Al2C (P6_3/mmc, hexagonal)
functional: DFT-HSE06
computed minimum direct energy gap: 1.16 eV
computed band gap including spin-orbit coupling: 0.39 eV

CaFe2CmO6 (P-1, triclinic)
functional: DFT-HSE06
computed minimum direct energy gap: 1.00 eV

Cr3(P2O7)2 (P-1, triclinic)
functional: DFT-HSE06
computed minimum direct energy gap: 3.04 eV

La2Fe2O3S2 (I4/mmm, tetragonal)
functional: DFT-HSE06
computed minimum direct energy gap: 3.09 eV

BaAg2SiTeS3 (P1)
functional: r2SCAN+rVV10
computed minimum direct energy gap: 1.23 eV
computed band gap including spin-orbit coupling: 1.22 eV

zircon-type ScVO4 (I41/amd)
functional: HSE06+D3
computed minimum direct energy gap: 4.28 eV
volumetric mass density: 3.87 g cm⁻³
energy relative to competing phases: -67 meV/atom
measured: optical gap = 3.49 eV (77 K, lowest band of the luminescence excitation spectrum), density = 3600 kg/m³, or 3.6 g/cm³

C9H13N5O5 (P21)
functional: DFT-HSE06
computed minimum direct energy gap: 3.58 eV
computed band gap including spin-orbit coupling: 3.58 eV

BaYAgSe3 (Cmcm)
functional: DFT-HSE06
computed minimum direct energy gap: 2.38 eV
computed band gap including spin-orbit coupling: 1.99 eV

C13H9BrF3N (P2_1/m, monoclinic)
functional: DFT-HSE06
computed minimum direct energy gap: 3.73 eV
computed band gap including spin-orbit coupling: 3.66 eV

Ba2Sn (Pnma, orthorhombic)
functional: DFT-HSE06
computed minimum direct energy gap: 0.36 eV
computed band gap including spin-orbit coupling: 0.36 eV
computed minimum vertical band gap in the presence of SOC: 0.36 eV

DyInI3Br (P-1)
functional: DFT-HSE06
remark: 4f levels left out
computed minimum direct energy gap: 3.26 eV
computed band gap including spin-orbit coupling: 3.15 eV

calcium amidoborane (C2, monoclinic)
functional: DFT-HSE06
computed minimum direct energy gap: 5.81 eV
computed band gap including spin-orbit coupling: 5.18 eV